formula  symmetry  case  method  remark  theoretical band gap [eV]  observed
RbInO2  #166  -  HSE06 hybrid DFT  -  3.62  -
CsCeSn2Cl8  P-1  -  r²SCAN+U  -  2.12  -
AgCrTiS4  #10  -  HSE06 hybrid DFT  -  0.70  -
USnBr6  #2  -  HSE06 hybrid DFT  -  2.65  -
P8Se11S  #1  -  HSE06+D3  -  2.81  -
FeB  #187  +0.75% uniaxial strain parallel to [1-100]  HSE12s  -  0.00  unstrained FeB (Pnma): band gap = 0 eV (a metal, no gap)
AlB3N4  #215  -  HSE06 hybrid DFT  -  4.95  -
In3Ga7Sn2  #10  -  r2SCAN meta-GGA  -  0.00  -
LiErIn2Cl6  #14  -  HSE06 hybrid DFT  4f levels left out  4.27  -
C20H16N2O  #2  -  HSE06 hybrid DFT  -  3.80  -
Sr(H2SO4)(HSO4)2  #2  -  HSE06 hybrid DFT  -  8.09  -
antiperovskite Co4N  -  biaxially strained by -3% in the (111) plane  TASK  -  0.00  -
tetragonal TlInSe2  #140  -  r²SCAN+rVV10, corrected for spin-orbit coupling  -  0.70  band gap = 1.18 eV (300 K, optical absorption edge)
hexagonal YGaO3  P63cm  -  GW (G₀W₀@r²SCAN)  -  5.36  -
KLiMgO2  C2/m  -  DD-RSH-CAM  -  7.39  -
SrBe(PO4)(OH)  #14  -  HSE06 hybrid DFT  -  7.56  -
YCu2BiO2Se2  Cmm2  Cmm2 order  M11  -  6.98  -
Sc4AsTeSeS  Imma  Imma order with 100% unlike pairs  DFT-LDA  -  0.00  -
MnAlF5  #63  -  GW (G₀W₀@r²SCAN)  -  8.64  -
Na2Rh2ZrO6  C2/m  -  r2SCAN meta-GGA  -  1.95  -
Pt5SnSb  #123  6 GPa  r2SCAN meta-GGA  -  0.00  -
CaBi2NbO6  #146  -  HSE06 hybrid DFT  -  0.00  -
Sc6C2OS3  #12  -  HSE06 hybrid DFT  -  0.00  -
Ce4Y11S22  #12  -  HSE06 hybrid DFT  -  0.00  -